DFT results

Ca3Pt8Ga (R3m); r²SCAN; product of resistivity and electron mean free path along the least favourable axis 20.5 ×10⁻¹⁶ Ω m²
Y2Co3 (Cmce); r²SCAN; average atomic basin volume of yttrium from Bader analysis 16.1 Å^3; average atomic basin volume of cobalt from Bader analysis 19.4 Å^3
Sr2Pd4Ga3 (Cmce); r²SCAN; imaginary part of the interband dielectric function at 3 eV 9.5; imaginary part of the interband dielectric function at 5 eV 5.5
AcZrAsO2 (Cmcm); r²SCAN; absorptance averaged over the solar spectrum in the opaque limit 73 %; T_vis of a 10 nm film 66 %; energy width ΔE of the hyperbolic window 0.00 eV; average imaginary part of the interband relative permittivity (800–2500 nm) 6.3
C4H12Cl3N4O2Rh (P-1); r²SCAN+rVV10; CBM effective mass 11.00 m_0
Sr2SnO4 (Cmce); r²SCAN+D3(BJ); theoretical band gap 3.76 eV; vs lab value: optical gap = 4.6 eV (roughly, at an unstated temperature, by optical absorption)
rhombohedral Bi2Te3 (R-3m), -1.5% uniaxial strain along [11-20]; SevenNet-l3i5+D3(BJ) (machine-learned potential); average volume per atom 33.4 Å^3/atom; vs lab value: unstrained Bi2Te3 (R-3m): volume = 33.87 Å³/atom (diffraction)
MgZnS2 (Pmc21); r²SCAN; phonon free energy at 50 K 42 meV atom⁻¹; phonon free energy at 100 K 40 meV atom⁻¹; phonon free energy at 200 K 25 meV atom⁻¹; phonon free energy at 298 K 2 meV atom⁻¹; phonon free energy at 600 K -112 meV atom⁻¹; phonon free energy at 1000 K -322 meV atom⁻¹
Tl3SbS4 (P-1); r²SCAN + spin-orbit coupling; intrinsic Seebeck coefficient at 900 K with DOS scattering -738 uV/K
Y3Co8Al (R3m); r²SCAN + spin-orbit coupling; magnetocrystalline anisotropy energy per unit volume 0.66 MJ/m³; magnetocrystalline anisotropy energy 0.091 meV per magnetic atom; magnetic anisotropy field H_K 2.4 T; magnetic hardness parameter κ 1.30; theoretical maximum energy product 98 kJ/m³; magnetization due to electron spin 0.70 T
Ag3PSe4 (Pmn21); HSE06 + spin-orbit coupling; undoped electrical conductivity over relaxation time at 900 K 0.0014 ×10¹⁸ per Ω m s
kyanite (Al2SiO5) (P-1); r²SCAN; elastic stiffness C24 -7.7 GPa; elastic stiffness C25 -1.2 GPa; elastic stiffness C26 -3.1 GPa; elastic stiffness C34 0.0 GPa; elastic stiffness C35 -19.6 GPa; elastic stiffness C36 0.3 GPa
YCuZnAsP (P3m1); r²SCAN; average volume per atom 18.6 Å^3/atom
gamma-TeO2, Cu at an interstitial site; r²SCAN with HSE06 band edges; trap depth E_c − E_t (3+/2+) 3.94 eV; trap level E_t − E_v (2+/+) 1.52 eV; trap depth E_c − E_t (2+/+) 2.72 eV; trap level E_t − E_v (+/-) 3.18 eV; trap depth E_c − E_t (+/-) 1.07 eV
Y2Pt8As (Amm2); r²SCAN; density of states at the Fermi level 0.40 per eV per atom
Y2Mo3O12 (Pba2), interstitial H; HSE06; trap level E_t − E_v (+/0) 4.08 eV; donor ionization energy (+/0) 0.96 eV; acceptor ionization energy (0/-) 4.78 eV; trap depth E_c − E_t (0/-) 0.25 eV
Cs2NaC6N9 (P63/m); r²SCAN; rate of change of the band gap with pressure 91.1 meV/GPa; theoretical hydrostatic deformation potential of the gap (dE_g/dlnV) -1.38 eV; theoretical logarithmic volume derivative of the minimum direct bandgap -1.47 eV; bulk modulus of elasticity 15.1 GPa
Cs4PtAu2 (Pnma); r²SCAN; ρ 6.32 g/cc; formation energy ΔE_cp relative to the most competing phases 29 meV atom⁻¹; cohesive energy E_c 2.43 eV/atom; DOS at the Fermi level 0.62 per eV per atom
Ba4Bi3F17 (P1); r²SCAN; energy above the ground-state hull 0.0 meV atom⁻¹; cohesive energy E_c 4.69 eV/atom; ρ 6.58 g/cc; heat of formation with spin-orbit effects included -3.369 eV/atom
C6H16CdN2O11 (C2/c); r²SCAN+rVV10 shifted to the HSE06 gap; static refractive index n(0) 1.60; high-frequency dielectric constant ε_∞ 2.56; refractive index at 589 nm 1.62; birefringence in the long-wavelength limit 0.050; refractive-index anisotropy at 589 nm 0.049; Abbe value 51
W8Mo (I4/mmm); r²SCAN; compression modulus 315 GPa
Ge4Se3S (Pmn21); r²SCAN; energy above the ground-state hull 94 meV atom⁻¹; cohesive energy E_c 3.42 eV/atom; ρ 5.03 g/cc
fluorite CaF2, XPS F 1s signal, reference: LiF, in space group 225; r²SCAN; core-electron binding energy shift (ΔCEBE) -0.40 eV; initial-state core-level shift 0.11 eV; core-hole screening contribution to the binding energy shift -0.52 eV
Hf3Sn2SSe9 (P3m1); HSE06; theoretical minimum direct band gap 1.723 eV